Simulation summary

Y6CoTe2 [Amm2] | r2SCAN+rVV10 | theoretical band gap with spin-orbit coupling 0.00 eV
AgIn0.733Rh0.267O2 [R-3m], random alloy | hybrid DFT (HSE06) | theoretical band gap with spin-orbit coupling 1.70 eV | theoretical least direct gap 2.19 eV | theoretical gap bowing 1.59 eV
Ag16Ga8AlB7O32 [I-4] | r2SCANh | theoretical band gap with spin-orbit coupling 1.75 eV | density 6.61 g/cm³ | energy above competing phases 73 meV/atom
hexagonal Ba1 In1 Sn1 [P-6m2] | DFT (r2SCAN) | theoretical band gap with spin-orbit coupling 0.00 eV
orthorhombic O15 Sr5 Ti4 Zr1 [Cmmm] | hybrid DFT (HSE06) | theoretical band gap with spin-orbit coupling 3.46 eV; vs experiment: SrTi0.8Zr0.2O3 (alloy, Pm-3m): band gap = 3.19 eV (nanostructure, UV-visible absorption onset)
Rh2IrO6 [Pnnm] | hybrid DFT (HSE06) | theoretical band gap with spin-orbit coupling 0.00 eV
Y5.333In0.667WO12 [R-3], random alloy | hybrid DFT (HSE06) | theoretical band gap with spin-orbit coupling 4.43 eV
Cu2SiSe1.875S1.125 [Cc], random alloy | hybrid DFT (HSE06) | theoretical band gap with spin-orbit coupling 1.71 eV | theoretical gap bowing 0.29 eV
cubic Hf1 Ir1 Mg1 Ni1 [F-43m] | DFT (r2SCAN) | theoretical band gap with spin-orbit coupling 0.00 eV
triclinic Ag2 As1 Se4 Sn1 [P1] | DFT (r2SCAN) | theoretical band gap with spin-orbit coupling 0.00 eV
tetragonal Ba1 Pt4 Sn2 [I4/mcm] | DFT (r2SCAN) | theoretical band gap with spin-orbit coupling 0.00 eV
orthorhombic Au1 In5 Y6 [Cmmm] | DFT (r2SCAN) | theoretical band gap with spin-orbit coupling 0.00 eV
tetragonal Cl8 Cs1 Pu2 [P4/mmm] | r2SCAN+rVV10 | theoretical band gap with spin-orbit coupling 0.12 eV
beta-AuSe [C2/m] | r2SCAN+rVV10 | theoretical band gap with spin-orbit coupling 0.00 eV; vs experiment: band gap = 0.6 eV (α, bulk)
BaY2NiO5 [Immm] | GW (G₀W₀@r2SCAN) | theoretical band gap with spin-orbit coupling 3.15 eV | quasiparticle weight at valence top 0.70 | quasiparticle weight at conduction bottom 0.83; vs experiment: band gap = 2.3 eV (photoemission and inverse photoemission)
Ca0.246Mg0.754O [Fm-3m], randomly substituted solid solution | hybrid DFT (HSE06) | theoretical band gap with spin-orbit coupling 5.99 eV | theoretical gap bowing 2.62 eV
Pt8Al [I4/mmm] | DFT (r2SCAN) | theoretical band gap with spin-orbit coupling 0.00 eV
orthorhombic Au2 P2 Sn1 [Cmcm] | hybrid DFT (HSE06) | theoretical band gap with spin-orbit coupling 0.00 eV
Mg2PtGe [P21/m] | DFT (r2SCAN) | theoretical band gap with spin-orbit coupling 0.00 eV
Mg2IrP [Amm2] | DFT (r2SCAN) | theoretical band gap with spin-orbit coupling 0.00 eV
La2YRhPd2Sn3 [Amm2] | DFT (r2SCAN) | theoretical band gap with spin-orbit coupling 0.00 eV
monoclinic Au5 Ge3 Sr4 [Cm] | DFT (r2SCAN) | theoretical band gap with spin-orbit coupling 0.00 eV
tetragonal In1 Pt6 Rh2 [P4_2/mnm] | DFT (r2SCAN) | theoretical band gap with spin-orbit coupling 0.00 eV
tetragonal Ag2 Br7 Fr3 [I4/mmm] | hybrid DFT (HSE06) | theoretical band gap with spin-orbit coupling 0.00 eV